First-principles data

Calculations on LuAg4Zn2 [I4/mmm] with r2SCAN yield a cell volume per atom of 17.7 Å3/atom.
Measurements on Na2SrSnS4 (R3c) find a volume of 24.32 Å³/atom (296 K, diffraction). With PBEsol, we obtain for Na2SrSnS4 [I-42m] a cell volume per atom of 24.9 Å3/atom.
With PBEsol, we obtain for a two-dimensional (2D) nanosheet of SnPtS4 (constrained to the SnPtSe4 lattice) a theoretical minimum direct energy gap of 1.653 eV.
Calculations on lead chloride iodide [Pnma] with HSEsol yield a theoretical min. direct gap of 3.51 eV, a D_calc of 6.74 g/cc and an energy above the convex hull of competing phases of 5 meV atom⁻¹.
Calculations on manganese chromate [P21/c] with r2SCAN+U yield a theoretical min. direct gap of 0.24 eV.
Calculations on BaAgGa [P-6m2] with r2SCAN+rVV10 yield a D_calc of 6.13 g/cc, an energy above the convex hull of competing phases of 83 meV atom⁻¹, a cohesive energy of 3.15 eV atom⁻¹ and a DOS at the Fermi level of 0.66 per eV per atom.
Experimentally, PbAs2O6 (P-31m) has a refractive index of 2.2 (at 589 nm). With r2SCAN, of the electrons alone, at long wavelengths, we obtain for PbAs2O6 [P-31m] a refractive index (RI) of 2.030 and a Δn of 0.001.
In experiments on NdNiGa2 (Cmmm), the volume is 19.02 Å³/atom (diffraction). With r2SCAN, we obtain for NdNiGa2 [Cmmm] a cell volume per atom of 18.9 Å3/atom.
Calculations on Mg2Pt3ZnSn3 [I-4m2] with r2SCAN+rVV10 yield a magnetic moment per atom of 0.00 μ_B/atom.
As measured, Fe2V4O13 (P21/c) has a volume of 14.66 Å³/atom (diffraction). With r2SCAN+U, we obtain for Fe2V4O13 [P-1] a cell volume per atom of 18.4 Å3/atom.
With PBEsol, we obtain for β-cristobalite SiO2 [I-42d] (at 4 GPa) a relative volume variation of -14.66 %.
Calculations on SD-Li2PO2N (gap: HSE06, wavelength: 589, thickness: 500) with r2SCAN yield a theoretical Kane parameter Ep for the transition across the lowest direct bandgap of 0.00 eV.